Calculated properties

intermetallic Y6Ni2Ga (No. 71) by DFT (r2SCAN) => hull distance 8 meV per atom, E_coh per atom 4.45 eV/atom, density of states at the Fermi energy 0.87 per eV per atom, bare Sommerfeld coefficient 18.45 mJ/(mol K²), mass density 5.36 g cm⁻³
Ca2LaNi (P4mm), (110) surface, 5.0 Å film by PBEsol+DMFT => linear specific heat coefficient γ 14.940 mJ/(mol K²)
intermetallic TiFeIrZn (No. 119) by DFT (r2SCAN) => hull distance 121 meV per atom, E_coh per atom 4.90 eV/atom, density of states at the Fermi energy 0.36 per eV per atom, bare Sommerfeld coefficient 3.44 mJ/(mol K²), mass density 10.89 g cm⁻³, formation enthalpy with spin-orbit coupling -0.405 eV/atom
CuRhO3 (Cmmm) by r2SCAN+U => hull distance 70 meV per atom, density of states at the Fermi energy 0.50 per eV per atom, bare Sommerfeld coefficient 5.85 mJ/(mol K²), mass density 6.83 g cm⁻³
KNO3 phase IV (Pnma) by DFT (r2SCAN) => S_vib(50 K) 14.5 J/(mol K), S_vib(100 K) 46.0 J/(mol K), S_vib(200 K) 91.5 J/(mol K), S_vib(298 K) 123.0 J/(mol K), S_vib(600 K) 189.0 J/(mol K), S_vib(1000 K) 245.5 J/(mol K); vs experiment: standard entropy = 133.1 J/(mol K) (298.15 K, evaluated compilation)
CaSc2Ag3 (P4/mmm) by DFT (r2SCAN) => hull distance 16 meV per atom, E_coh per atom 3.39 eV/atom, density of states at the Fermi energy 0.71 per eV per atom, bare Sommerfeld coefficient 10.08 mJ/(mol K²), mass density 5.85 g cm⁻³
intermetallic Pd4Cu5Au2 (No. 12) by DFT (r2SCAN) => hull distance 37 meV per atom, E_coh per atom 3.99 eV/atom, density of states at the Fermi energy 0.34 per eV per atom, bare Sommerfeld coefficient 8.8 mJ/(mol K²), mass density 12.33 g cm⁻³, formation enthalpy with spin-orbit coupling -0.107 eV/atom
Ag3In in which Pt and Sn respectively replace 7 of 15 Ag and 1 of 5 In atoms by DFT (r2SCAN) (remark: it fails the test of stability) => relative volume of formation -9.26 %, heat of formation (ΔH_form) -0.2611 eV/atom, E_hull (compound itself excluded from the hull) 0.0971 eV/atom
As2SO6 (No. 18) by r2SCAN+rVV10 => C_V at 50 K 36.0 J/(mol K), C_V at 100 K 72.0 J/(mol K), C_V at 200 K 122.4 J/(mol K), C_V at 298 K 153.9 J/(mol K), C_V at 600 K 197.1 J/(mol K), C_V at 1000 K 213.3 J/(mol K)
Rh4Ge3As (Pm) by a learned potential, harmonic, at constant volume, without any electrons' part, on a structure that the potential relaxed and DFT didn't => harmonic vibrational heat capacity at T = 298 K using a machine-learning force field (MLFF) 186.4 J/(mol K)
1T-PdSe2 by PBEsol+DMFT => linear specific heat coefficient γ 3.027 mJ/(mol K²)
intermetallic Y4MgFe (No. 12) by DFT (r2SCAN) => hull distance 97 meV per atom, E_coh per atom 3.75 eV/atom, density of states at the Fermi energy 0.96 per eV per atom, bare Sommerfeld coefficient 13.62 mJ/(mol K²), mass density 4.29 g cm⁻³
In3As2Sb (No. 119) by DFT-PBEsol => lowest zone-center optical phonon frequency (negative if imaginary) 39.02 1/cm, α_V/3 (300 K) 5.218 ppm/°C, average Grüneisen parameter at 300 K 0.603, Cp (300 K) 144.06 J/(mol K), entropy at 298.15 K 246.66 J/(mol K)
intermetallic CaNbIr2Al (No. 119) by DFT (r2SCAN) => hull distance 8 meV per atom, E_coh per atom 5.98 eV/atom, density of states at the Fermi energy 0.75 per eV per atom, bare Sommerfeld coefficient 8.80 mJ/(mol K²), mass density 9.39 g cm⁻³, formation enthalpy with spin-orbit coupling -0.707 eV/atom
SrPtB2O6 (No. 148) by DFT (r2SCAN) => C_V at 50 K 25 J/(mol K), C_V at 100 K 64 J/(mol K), C_V at 200 K 120 J/(mol K), C_V at 298 K 156 J/(mol K), C_V at 600 K 211 J/(mol K), C_V at 1000 K 233 J/(mol K)
vanadium germanide (VGe2) (No. 180) by PBEsol+DMFT => linear specific heat coefficient γ 8.052 mJ/(mol K²)